Crystal  Symmetry  System  Method  Theoretical E_gap [eV]  expt.
Ag₄CuAl₃  P2/m  (110) face, slab thickness = 12.3 Å  HSEsol  0.0  -
Yb₄Bi₃O₁₂  P1  -  r2SCAN meta-GGA  0.3  -
RbAg₂IrCl₈  P1̄  -  HSE06 hybrid DFT  0.0  -
Hg₃AsS₄Cl  P6₃mc  -  r2SCAN+D4  1.7  optical gap 2.41 eV (taken as an indirect gap, at room temperature, from a Tauc plot of absorption, on a single crystal)
Y₆Co₄NiPd  I4/mmm  uniaxially strained by +2.4% along [100], zero transverse strain  HISS  0.0  -
Hf₂Sn  I4/mmm  -1.5% biaxial strain parallel to (001)  DFT-LDA  0.0  -
LiSnF5  C2/c  -  HSE06 hybrid DFT  7.3  -
Ti₄CoSi  I422  -  r2SCAN meta-GGA  0.0  -
ordered TiS₀.₅Se₁.₅  Pmm2  lattice parameters set to V₂SSe₃ values  rVV10  0.0  -
IrN2  P21/c  -  HISS  1.6  -
KInS  P2₁/m  under biaxial strain of +3% in the (001) plane, other dimensions fixed  HISS+SOC  1.6  -
Fr₂Cd₂Te₂S  C2/m  -  HSE06 hybrid DFT  2.3  -
NiSbAs  Pmn2₁  -  HSE06 hybrid DFT  0.0  -
CaBi₂O₄  C2/m  -  r2SCAN+rVV10  2.1  -
CeTh₅S₆  C2/m  -  HSE06 hybrid DFT  0.0  -
ordered Hg₀.₃₇₅Cd₀.₆₂₅S₀.₈₇₅Se₀.₁₂₅  P3m1  -  PBE0@PBE  1.6  -
ZnBeSe₂  Pna2₁  -  HSE06 hybrid DFT  3.6  -
Ba2SrF6  Immm  -  HSE06 hybrid DFT  8.7  -
ordered SiS₀.₅Se₁.₅  C2/m  ordering with C2/m symmetry, 0% of pairs unlike  DFT-LDA  1.9  -
TiIr₂In  P4/mmm  -  DFT-LDA  0.0  -
ordered HfTe₁.₅S₀.₅  C2/m  -  r2SCAN+rVV10  0.0  -
ordered Hf₀.₅Zr₀.₅O₂  P4/nbm  -  HSE06 hybrid DFT  5.5  -
half-Heusler NiMnSb  F-43m  +1.5% biaxial strain in the (001) plane  DFT (PBEsol)  0.0  unstrained NiMnSb (C1_b half-Heusler, F-43m): band gap 0 eV (metallic, no gap)
Cs4SnTe3Se  Pnma  -  an optimally tuned hybrid with spin-orbit coupling  3.0  -
Tl₂Pb₂US₆  C2/m  -  HSE06 hybrid DFT  2.1  -
LiGdMgN₂  P2/m  -  r2SCAN meta-GGA  1.5  -
Nb₄Al₂C  Fd3̄m  -  r2SCAN meta-GGA  0.0  -
BaMg  P4/mmm  (110) face, slab thickness = 12.2 Å  HSE06 hybrid DFT  0.0  -
CuMgInTe₃  C222₁  -  HSE06 hybrid DFT  1.5  -
WMoSi3C5  R3m  -4.5% biaxial strain in the (0001) plane, other dimensions held  r2SCAN meta-GGA  0.0  -
TlBiSeCl₂  Cmcm  -  HSE06 hybrid DFT  1.0  -
LaCuIn  P6̄2m  -  r2SCAN meta-GGA  0.0  -